1. tetragonal TaNi4Al5 in P4/mmm: r²SCAN modulus of rigidity (G) 93.5 GPa, Young modulus 238 GPa, negative ratio of transverse to axial strain 0.27, density 7.22 g cm⁻³, incompressibility K 176 GPa, AU 0.68
2. orthorhombic Sr3GeS4 in Pmn2_1: r²SCAN (remark: signs depend on the cell's orientation) SHG tensor component d33 13.8 pm/V, SHG tensor component d31 5.67 pm/V, SHG tensor component d32 -0.50 pm/V
3. triclinic ZnGeO2 in P1: r²SCAN volume per atom 12.3 Å³/atom
4. orthorhombic La3As2Cl in Immm: r2SCAN with the coupling to phonons linear specific heat coefficient γel (r2SCAN, incl. any SOC correction) 8.55 mJ/(mol K²)
5. enargite-type Cu3SbS4, Mg at the Cu position (site 1 of 2), 1 out of 12: PBEsol energy of substitution -1.66 eV
6. trigonal ordered Cs0.5Rb0.5Se0.5S0.5 in P3m1: r2SCAN+rVV10 magnitude of CQ(Rb) 8.89 MHz, maximum rubidium nuclear quadrupole resonance (NQR) frequency 4.44 MHz, Vzz(Se) 63.5 ×10²¹ V/m², Se quadrupolar asymmetry parameter ηQ 0.00, Vzz(S) 27.4 ×10²¹ V/m², S quadrupolar asymmetry parameter ηQ 0.00
7. monoclinic Ag2CdSiSe2S2 in C2: r²SCAN Eg (r2SCAN, no SOC) 1.10 eV
8. tetragonal (NH4)2ReI6 in P4/mnc: r2SCAN+rVV10 computed band-gap energy 1.34 eV
9. monoclinic Cu2NiSiO5 in C2/m, temperature: 300: HSE06 (remark: without scattering by spins) lattice thermal conductivity along the most conductive direction at 300 K from the Boltzmann transport equation with HSE06 7.23 W/(m·K), mean phonon thermal conductivity κph at 300 K for isotopically pure material (Boltzmann transport, HSE06) 4.89 W/(m·K), κph(300 K) along a from HSE06 Boltzmann transport calculations 5.18 W/(m·K), κL along b at 300 K (BTE, HSE06) 4.20 W/(m·K), κL along c at 300 K (HSE06, phonon BTE) 6.92 W/(m·K)
10. monoclinic ordered Mg0.8Zn0.2O in C2/c: a hybrid's calculation of manganese's light (HSE06 ΔSCF on r2SCAN+U's structure, scaled to measurement) emission energy Eem of Mn²⁺ 1.65 eV
11. trigonal FeCoGa in P-3m1: r²SCAN incompressibility 156 GPa
12. Ag2AlBS4 in I-4: r²SCAN magnitude of CQ(B) 0.011 MHz, maximum boron nuclear quadrupole resonance (NQR) frequency 0.005 MHz, Vzz(S) 9.63 ×10²¹ V/m², S quadrupolar asymmetry parameter ηQ 0.64, magnitude of CQ(S) 16.2 MHz, maximum sulfur nuclear quadrupole resonance (NQR) frequency 8.62 MHz
13. triclinic Mg2V2O7(001) covered by orthorhombic CrB(111): r2SCAN+rVV10 minimum distance across the interface d_min 2.03 Å, interfacial dipole 0.60 eV
14. orthorhombic K2NaTiF6 in Immm: r2SCAN+U Vzz(K) -0.28 ×10²¹ V/m², K quadrupolar asymmetry parameter ηQ 0.28, magnitude of CQ(K) 0.410 MHz, maximum potassium nuclear quadrupole resonance (NQR) frequency 0.208 MHz, Vzz(Na) -0.076 ×10²¹ V/m², Na quadrupolar asymmetry parameter ηQ 0.20
15. tetragonal TaCrP in P4/nmm: r²SCAN worst-axis ρ0λ 28.1 ×10⁻¹⁶ Ω m²
16. V6Ga5 in P63/mmc: r²SCAN electronic DOS at the Fermi energy 0.52 per eV per atom
17. Cu3TiSe4 in P-43m, (100) surface: r²SCAN surface energy 0.47 J m-2
18. tetragonal YTaSi in P4/nmm: r²SCAN minimum tantalum–silicon bond distance d_min 2.71 Å, minimum yttrium–silicon bond distance d_min 2.97 Å
19. Sc3AlTe6 in R-3: r²SCAN conduction-band effective mass 0.56 m0
20. tetragonal Ca4MnO5 in I4/m: PBEsol+DMFT at 600 K percentage of magnetic-ion-derived states at the poorer edge of the DMFT gap Eg, reported as 0 if Eg is zero or set by a wide band 9 %, DMFT lasting moment m averaged over the Mn sites 4.86 Bohr magnetons
21. cubic GdMg2Ag in Fm-3m: r²SCAN volume per atom 22.0 Å³/atom
22. orthorhombic Sc6IrAg5 in Immm: r²SCAN formation enthalpy -0.42 eV per atom
23. monoclinic BaBiAlS4 in P2_1/m, free carriers (electrons): HSE06+SOC maximum power factor divided by relaxation time at 300 K 14 ×10¹⁰ W/(m K² s), maximum power factor divided by relaxation time at 600 K 16 ×10¹⁰ W/(m K² s)
24. V3CrMn in Cmcm: r²SCAN density 6.89 g cm⁻³